SrCa2SnH2 in Cmcm; DFT-HSE06; theoretical smallest direct gap: 0.45 eV; theoretical band gap including spin-orbit coupling: 0.41 eV; theoretical minimum direct band gap with spin-orbit coupling: 0.41 eV
Sr3Se2S in Immm; DFT-HSE06; theoretical smallest direct gap: 3.60 eV; theoretical band gap including spin-orbit coupling: 3.04 eV
LiNp4O12 in P-1; DFT-r2SCAN; theoretical smallest direct gap: 0.96 eV; theoretical band gap including spin-orbit coupling: 0.40 eV
cesium strontium copper bromide Cs3SrCu2Br9 in P-3m1; r2SCAN+rVV10; theoretical smallest direct gap: 0.22 eV
K2In2GeO6 in C2/m; DFT-HSE06; theoretical smallest direct gap: 4.05 eV; theoretical band gap including spin-orbit coupling: 3.94 eV
InF (indium monofluoride) in P6_3/m; DFT-HSE06; theoretical smallest direct gap: 1.99 eV; theoretical band gap including spin-orbit coupling: 1.36 eV
Bi2SnTe4 in R-3m; DFT-HSE06; theoretical smallest direct gap: 0.79 eV; theoretical band gap including spin-orbit coupling: 0.00 eV
Li2AgPtF8 in Cmmm; DFT-HSE06; theoretical smallest direct gap: 2.87 eV; theoretical band gap including spin-orbit coupling: 2.80 eV
indium tin selenide In4SnSe4 in Pa-3; r2SCAN0; theoretical smallest direct gap: 2.58 eV; theoretical band gap including spin-orbit coupling: 2.43 eV; density: 5.61 g/cm^3; E_compound − E_competing phases: -15 meV per atom [experiment: band gap = 1.6 eV (powder, diffuse reflectance UV-visible spectroscopy)]
barium lutetium tungsten oxide Ba6Lu2W3O18 in R-3m; DFT-HSE06; theoretical smallest direct gap: 4.16 eV; theoretical band gap including spin-orbit coupling: 4.07 eV; theoretical minimum direct band gap with spin-orbit coupling: 4.07 eV
BaCdBiF in P4/nmm; r2SCAN+rVV10; theoretical smallest direct gap: 0.47 eV; theoretical band gap including spin-orbit coupling: 0.00 eV
Rb2Y2Te3S in P3m1; DFT-HSE06; theoretical smallest direct gap: 2.70 eV; theoretical band gap including spin-orbit coupling: 1.52 eV; theoretical minimum direct band gap with spin-orbit coupling: 2.38 eV
Li2TeO4 (lithium tellurate) in P4_122; DFT-HSE06; theoretical smallest direct gap: 4.43 eV; theoretical band gap including spin-orbit coupling: 4.43 eV; theoretical minimum direct band gap with spin-orbit coupling: 4.43 eV
K6Po2Se in Immm; r2SCAN+rVV10; theoretical smallest direct gap: 2.02 eV; theoretical band gap including spin-orbit coupling: 1.47 eV
Ba3Ca4H12BrCl in P-6; DFT-HSE06; theoretical smallest direct gap: 4.40 eV; theoretical band gap including spin-orbit coupling: 3.80 eV
SrTeO3 (strontium tellurite) in P2_1/c; DFT-HSE06; theoretical smallest direct gap: 5.11 eV; theoretical band gap including spin-orbit coupling: 4.97 eV; theoretical minimum direct band gap with spin-orbit coupling: 5.09 eV